Experimental results

Researchers measured Mn7SiO12 (braunite, I41/acd, 160 atoms per cell) and found that its volume of the conventional unit cell is 1652 Å³.
When InTe (TlSe type, tetragonal, I4/mcm, 16 atoms per cell) is measured, the volume of the conventional unit cell is 508.2 Å³.
When FeCO3 (R-3c, hexagonal axes, 30 atoms per cell, diffraction) is measured, the volume of the conventional unit cell is 292.6 Å³.
When CuGa2O4 (spinel, Fd-3m, Z = 8) is measured, the volume of the conventional unit cell is 572.6 Å³.
When CuH8C5BrNO2F2 (P21/m, 40 atoms per cell, 89 K, diffraction) is measured, the volume of the conventional unit cell is 430.3 Å³.
Researchers measured KBrO3 (R3m, hexagonal axes, 15 atoms per cell) and found that its volume of the conventional unit cell is 255.1 Å³.
When HoMnO3 (Pnma, Z = 4, 295 K, neutron diffraction) is measured, the volume of the conventional unit cell is 225.8 Å³.
Researchers measured LaSb (Fm-3m, 8 atoms per cell, diffraction) and found that its volume of the conventional unit cell is 271.5 Å³.
Researchers measured K4P21I (Cmcm, 104 atoms per cell, diffraction) and found that its volume of the conventional unit cell is 2731 Å³.
When C (graphite 2H, P63/mmc, 4 atoms per cell) is measured, the volume of the conventional unit cell is 35.11 Å³.
When ZrB2 (C32, P6/mmm, 3 atoms per cell) is measured, the volume of the conventional unit cell is 30.72 Å³.
When NbSn2 (Fddd, 48 atoms per cell, diffraction) is measured, the volume of the conventional unit cell is 1065 Å³.
Researchers measured SrTiO3 (Pm-3m, Z = 1, single crystal, substrate, X-ray diffraction) and found that its volume of the conventional unit cell is 59.78 Å³.
Researchers measured Ni3P (tI32, I-4, Z = 8) and found that its volume of the conventional unit cell is 351.6 Å³.
When Tl3CoCl5 (Cs3CoCl5 type, I4/mcm, 36 atoms per cell, powder, X-ray diffraction) is measured, the volume of the conventional unit cell is 1031 Å³.
When Ba3SrNb2O9 (P63/m, Z = 2, diffraction) is measured, the volume of the conventional unit cell is 490.7 Å³.
Researchers measured SnP (NaCl type, Fm-3m, 8 atoms per cell) and found that its volume of the conventional unit cell is 169.7 Å³.
Researchers measured CuFeS2 (chalcopyrite, tetragonal α, I-42d, 16 atoms per cell, XRD Rietveld) and found that its volume of the conventional unit cell is 290.9 Å³.
When La7Ni3 (P63mc, 20 atoms per cell, polycrystal, 295 K, powder X-ray diffraction) is measured, the volume of the conventional unit cell is 576.3 Å³.
Researchers measured CeTl (CsCl type, Pm-3m, Z = 1, 298 K) and found that its volume of the conventional unit cell is 59 Å³.
When FeCuS2 (I-42d, 16 atoms per cell, diffraction) is measured, the volume of the conventional unit cell is 291.5 Å³.
When ErHg3 (Ni3Sn type, P63/mmc, 8 atoms per cell) is measured, the volume of the conventional unit cell is 178.3 Å³.
Researchers measured Cr2H10C2N2O7 (C2/c, Z = 4, 293 K, diffraction) and found that its volume of the conventional unit cell is 867.8 Å³.
When Cs2GeS4 (C2/m, Z = 4, 293 K, diffraction) is measured, the volume of the conventional unit cell is 898.5 Å³.